Compound, Space group, System, Method, Remark, Result, observed
Pd3In, "Pm-3m, no. 221", -, HSE06, -, formation energy from the elements -0.61 eV/atom, "Pd3In (I4/mmm): formation enthalpy = -212.6 kJ/mol (powder, 320 K, liquid-tin solution calorimetry)"
Ca2Ge7O16, P-4b2, "N on O's site, site 8i at 0.07 0.86 0.34", r2SCAN with HSE06 band edges, -, "zero-phonon line for hole capture in charge state -1 2.61 eV; Franck–Condon shift for hole capture at charge -1 1.25 eV; average phonon energy ⟨ħω⟩ for hole trapping at a defect of charge -1 60 meV; Huang–Rhys factor S (lower bound, hole capture, q = -1) 20.9; classical hole capture barrier from the configuration coordinate diagram (initial charge -1) 0.38 eV; luminescence band maximum for radiative capture of a hole by the defect with charge -1 1.37 eV", -
W3Ge5As, "C2, no. 5", -, r2SCAN, without LO-TO splitting, maximum zone-center phonon frequency (no LO-TO splitting) 250 1/cm, -
Ra2AuInO4, P4/mmm, -, HSE06, -, calculated energy band gap 2.64 eV, -
melt-quenched amorphous 70.1ZnO–14.9Ga2O3–14.9WO3 (mol%), -, -, r2SCAN+rVV10, a learned potential made the glass, average Ga Born effective charge Z* 2.91 e; average O Born effective charge Z* -1.98 e; average W Born effective charge Z* 5.04 e; average Zn Born effective charge Z* 2.19 e, -
Ti2SbS, R3m, -, r2SCAN, -, Ti 3d partial density of states at the Fermi level per eV per Ti atom 1.11; Sb 5s partial density of states at the Fermi level per eV per Sb atom 0.021; Sb 5p partial density of states at the Fermi level per eV per Sb atom 0.14; S 3p partial density of states at the Fermi level per eV per S atom 0.058, -
P63/mcm Nb5N6(10-12) on P41212 SiO2(100), -, -, r2SCAN+rVV10 with HSE06 band edges, this method failed a lab check: a barrier's change between two metals on one substrate, Ec − EF at the interface 1.93 eV; EF − Ev at the interface 5.63 eV, -
Na2CoGaO4, "R-3m, no. 166", -, HSE06, -, volume 9.7 Å³/atom, -
P63/mmc La (0001) covered by Pm-3m NiAl (110), -, -, r2SCAN+rVV10, -, separation work 2.57 J/m^2; minimum atom–atom distance between film and substrate 2.74 angstrom; contact potential difference Φ(NiAl) − Φ(La) 1.48 eV, -
Ba5SrLa2In8, "I4/mmm, no. 139", under biaxial strain of -1% in the (100) plane, HSE06, -, volume 35.5 Å³/atom, -
La4O3N, "Cmmm, no. 65", -, r2SCAN, -, ε′(633 nm) -4.1; Im(ε) at 633 nm 1.4, -
BaSrCa2O2Se2, "P3m1, no. 156", -, r2SCAN+D3(BJ), without LO-TO splitting, maximum zone-center phonon frequency (no LO-TO splitting) 560 1/cm, -
BaCuScTe2Se, "Cmcm, no. 63", calculated at 600 K, r2SCAN+rVV10, -, upper cut-off frequency enclosing 50% of the integrated spectral thermal conductivity κ(ω) 40 1/cm; upper cut-off frequency enclosing 90% of the integrated spectral thermal conductivity κ(ω) 108 1/cm, -
Fe3CrSb2(PO4)6, "R3, no. 146", -, r2SCAN+U, -, "unsigned on-site spin magnetic moment (Cr, w/ SOC) 2.43 μ_B; net spin magnetisation including spin-orbit coupling 2.00 μB per formula unit", -
BaCaGe, "Pnma, no. 62", -, r2SCAN, -, εs 29.7, -
Zr4PdGa, "I422, no. 97", -, r2SCAN, "metallic, and in good metals electrons carry most of the heat", "electronic thermal conductivity from the Wiedemann–Franz law at 300 K 7.1 W/m-K; Pugh's ratio B/G 7.11; speed of sound (longitudinal) 4.38 km/s; sound velocity vT (shear mode) 1.51 km/s; Debye-averaged speed of sound 1.71 km/s; Debye temperature θD 187 K; κph,min 0.55 W/m-K", -
K2Mg[B6O7(OH)6]2·4H2O, P-1, -, r2SCAN, -, elastic constant C45 1.5 GPa; elastic constant C46 -0.1 GPa; elastic constant C56 0.0 GPa, -
Sn2As2Se5, "P-3m1, no. 164", "P-3m1 ordered phase, 0% dissimilar pairs", MGGAC, -, average DOS within approximately ±0.4 eV of the Fermi level 0.374 states/eV per atom, -
Ge3C2, "I-4m2, no. 119", "neutral V_Ge defect (site 1 of 4), in the germanium-rich limit, using a cell of 50 atoms", r2SCAN+SOC, doubtful: it includes the strain energy of another functional's geometry, defect formation enthalpy ΔHf 4.57 eV, -
Ba2AgCuAs2, "P-6m2, no. 187", -, r2SCAN, -, softest optical mode frequency at q = 0 (negative if unstable) 68.62 1/cm, -
MgZn2Fe3O8, "R-3m, no. 166", -, r2SCAN+U, -, modulus of the zinc nuclear quadrupole coupling e²Qq/h 0.974 MHz; max. NQR freq. (Zn) 0.292 MHz; iron electric field gradient (Vzz) 2.43 ×10²¹ V/m²; asymmetry parameter of the electric field gradient at Fe 0.34, -
WMo2Te4Se2, "P3m1, no. 156", -, r2SCAN+rVV10, -, energy above the hull (EAH) 66 meV/atom; cohesive energy 4.32 eV/atom; ρ 7.81 g/cm³; spin-orbit-corrected formation energy per atom -0.329 eV/atom, -
Mg3VO4 (010) surface, "Cmmm, no. 65", "Mg2O2 termination above MgVO2 and, on the other side, MgVO2 termination above Mg2O2", r2SCAN+U, -, mean surface energy γ 1.15 J/m^2; energy separation of unfilled surface states below the conduction-band bottom 1.44 eV; average isotropic surface stress (positive = tensile) 3.1 N/m, -
Fe2NiGa, P4/mmm, -, r2SCAN, -, average DOS within approximately ±0.4 eV of the Fermi level 0.609 states/eV per atom; near-EF spin polarization -46.92 %; G_Hill 50.82 GPa; polycrystalline Young's modulus (Hill) 138.1 GPa; elastic stiffness coefficient c11 187.0 GPa; elastic stiffness coefficient c12 173.5 GPa, -
Cd5Hg3S8, "P3m1, no. 156", "P3m1 ordered phase, 12% dissimilar pairs", HSE06, doubtful: it includes the strain energy of another functional's geometry, energy per atom referenced to the P3m1-ordered phase with 25% unlike pairs -0.467 meV/atom, -
Cs2Sr(SeO3)2, "R-3m, no. 166", -, r2SCAN, -, energy above the hull (EAH) 2 meV/atom; cohesive energy 4.09 eV/atom; ρ 4.48 g/cm³, -
Zr2ZnSi2As2, "P-4m2, no. 115", -, PBEsol, -, shear modulus μ 73 GPa; elastic modulus (E) 180 GPa, -
Th2Au3Ga, Pmm2, -, r2SCAN, -, gallium electric field gradient (Vzz) 6.21 ×10²¹ V/m²; asymmetry parameter of the electric field gradient at Ga 0.16; modulus of the gallium nuclear quadrupole coupling e²Qq/h 25.7 MHz; max. NQR freq. (Ga) 12.9 MHz, -
gamma-TiAl, "P4/mmm, no. 123", -, the RPA on formation and cohesion (on r2SCAN's orbitals), -, RPA cohesive energy 4.32 eV/atom, "TiAl (L1_0, P4/mmm): cohesive energy = 4.51 eV per atom"
YPu3N4, "Cmmm, no. 65", -, HSE06, -, calculated energy band gap 0.00 eV, -
orthorhombic CuGeO3, -, "+1% equibiaxial strain in (001), other strain components zero", r2SCAN+D3(BJ), not the ground state, softest optical mode frequency at q = 0 (negative if unstable) 47.31 1/cm, -
LaNiPdSnAs, P4/nmm, -, r2SCAN, -, optical absorption per unit volume of a small spherical particle in water between 400 and 700 nm 20 μm²/μm³; optical absorption per unit volume of a small spherical particle in water between 700 and 1350 nm 6.1 μm²/μm³, -